Crystal & Symmetry & Case & Theory & Remark & Result & measured \\
\hline
ordered W$_{0.25}$Mo$_{0.75}$N & No. 164 & - & PET-MAD-S 1.6 (machine-learned potential) & - & ΔE$_f$ -0.5 eV atom⁻¹ & - \\
Cd$_3$GeSe$_5$ & No. 20 & - & PET-MAD, quasi-harmonic to first order (on a structure that the potential relaxed and DFT didn't) & - & MLIP-predicted CLTE at T = 300 K, averaged over the three axes 7.4 ppm/K; average Grüneisen parameter at 300 K from a machine-learning potential 0.56; axial thermal expansivity along a at T = 300 K using a machine-learned force field 20.1 ppm/K; b-axis CTE at 300 K (ML potential) -2.8 ppm/K; α$_c$ (300 K, MLIP) 5.1 ppm/K & - \\
zinc blende CdTe & - & at 3 GPa & PBE & doubtful & ⟨ε$_∞$⟩ 8.841; orientationally averaged refractive index in the long-wavelength limit 2.973 & CdTe (F-43m) at ambient pressure: electronic permittivity = 7.1, refractive index = 2.6 (approximate) \\
zircon-type ZrSiO$_4$ & - & - & PBEsol & - & volume 11 Å³ per atom & volume = 10.91 Å³/atom (diffraction) \\
AlHF$_2$ & No. 5 & - & HSE06 & - & calculated electronic band gap 7.2 eV & - \\
Co$_5$Pt$_{11}$Sn$_2$ & No. 65 & - & PBE & - & theoretical density 16.48 g/cc; energy relative to the most stable decomposition products 61 meV/atom; atomization energy per atom 5.28 eV atom⁻¹; DOS at E$_F$ 0.95 per eV per atom & - \\
Li2BeGeS4 & I-4 & - & r2SCAN & - & total magnetic moment per atom 0.0 μB per atom & - \\
PtHg$_2$ & No. 123 & - & PET-OMAD-S (machine-learned potential) & - & single-crystal elastic constant C44 31.39 GPa; ν$_{VRH}$ 0.368; v$_L$ (polycrystal) 3.020 km s⁻¹; v$_t$ (polycrystal) 1.382 km s⁻¹; θ$_D$ from elastic constants 166.2 K & Debye temperature = 167 K (tetragonal, 199Hg Mössbauer recoil-free fraction) \\